First-principles data

Calculations on the IrCoNiAl₃ (010) surface (Amm2, orthorhombic) (6.2 Å thin film) with PBEsol+DMFT yield an electronic specific heat coefficient of 10.932 mJ/(mol K²). Calculations on Ti2Pd2Sn (R-3m) with PBEsol+DMFT yield an electronic specific heat coefficient of 22.410 mJ/(mol K²). With PBEsol+DMFT, we obtain for the Ti₂RhC (112̄0) surface (R3̄m, rhombohedral) (4.4 Å thin film) an electronic specific heat coefficient of 12.460 mJ/(mol K²). Calculations on V₃ReS₆Se₂ (Imm2, orthorhombic) with PBEsol+DMFT yield an electronic specific heat coefficient of 26.74 mJ/(mol K²). With PBEsol+DMFT, we obtain for MnGa₄ (Im3̄m, cubic) (shear strain of +1.5% between the [110] and [001] directions) (remark: not the ground state) an electronic specific heat coefficient of 18.790 mJ/(mol K²). In experiments on MnGa4 (Im-3m), the Sommerfeld coefficient is 9.15 mJ/(mol K²) (at low temperatures, by relaxation calorimetry, on several crystals glued together). Calculations on Sr₃Cu₂O₅ (Immm, orthorhombic) with PBEsol+DMFT (remark: doubtful: the run may have ended in a false, metastable or unconverged electronic or spin state) yield an electronic specific heat coefficient of 21.54 mJ/(mol K²). With PBEsol+DMFT, we obtain for ZrCo₂Ge₃ (I4/mmm, tetragonal) an electronic specific heat coefficient of 8.214 mJ/(mol K²). Calculations on TiTaNb (P3m1) with PBEsol+DMFT yield an electronic specific heat coefficient of 11.316 mJ/(mol K²). Calculations on VWO2 (R-3m) with PBEsol+DMFT yield an electronic specific heat coefficient of 10.312 mJ/(mol K²). With PBEsol+DMFT, we obtain for Mg2RuAl (P63/mmc) an electronic specific heat coefficient of 3.980 mJ/(mol K²). With PBEsol+DMFT, we obtain for Ru₂PtNiN (P4/mmm, tetragonal) (pressure: 10 GPa) an electronic specific heat coefficient of 17.750 mJ/(mol K²). With PBEsol+DMFT, we obtain for CrRh₂ (P6₃/mmc, hexagonal) an electronic specific heat coefficient of 7.038 mJ/(mol K²).